Calculations on Sc5CuS8 in F-43m with PET-OMAD-S+D3(BJ) (machine-learned potential) yield a lowest optical phonon at the zone centre (negative if imaginary) of 86.98 cm⁻¹, a mean lattice thermal conductivity at 300 K of 2.798 W/(m K) and a mean lattice thermal conductivity at 300 K with a single isotope of each element of 2.802 W/(m K).
With r²SCAN, we obtain for BaLaS2F in P4/nmm a lowest optical phonon at the zone centre (negative if imaginary) of 17.16 cm⁻¹.
Calculations on Ti4TaRu3Al2 in P4mm with GGA-PBEsol yield a lowest optical phonon at the zone centre (negative if imaginary) of 58.94 cm⁻¹.
Calculations on BaGeAs2O8 in C2/m (-2% biaxial strain in the (001) plane) with GGA-PBEsol yield a lowest optical phonon at the zone centre (negative if imaginary) of 62.91 cm⁻¹, a mean electronic relative permittivity of 3.415 and a long-wavelength refractive index (mean over directions) of 1.848.
Calculations on defect chalcopyrite cadmium indium telluride in I-4 (at 3 GPa) with GGA-PBEsol yield a lowest optical phonon at the zone centre (negative if imaginary) of 42.35 cm⁻¹, a mean lattice thermal conductivity at 300 K of 2.139 W/(m K), a lattice thermal conductivity across the c axis at 300 K of 2.239 W/(m K), a lattice thermal conductivity along the c axis at 300 K of 1.938 W/(m K) and a mean lattice thermal conductivity at 300 K with a single isotope of each element of 2.162 W/(m K). As measured, CdIn2Te4 (I-4) at ambient pressure has a thermal conductivity of 1.2 W/(m K) (300 K).
Calculations on ScTiW4 in F-43m with GGA-PBEsol yield a lowest optical phonon at the zone centre (negative if imaginary) of 122.8 cm⁻¹.
With HSE06, we obtain for Ti3MoIr2 in Cmmm (+1% biaxial strain in the (001) plane) a lowest optical phonon at the zone centre (negative if imaginary) of 115.7 cm⁻¹.
With GGA-PBEsol, we obtain for Sc5IrGa2 in I4/mmm a lowest optical phonon at the zone centre (negative if imaginary) of 61.66 cm⁻¹.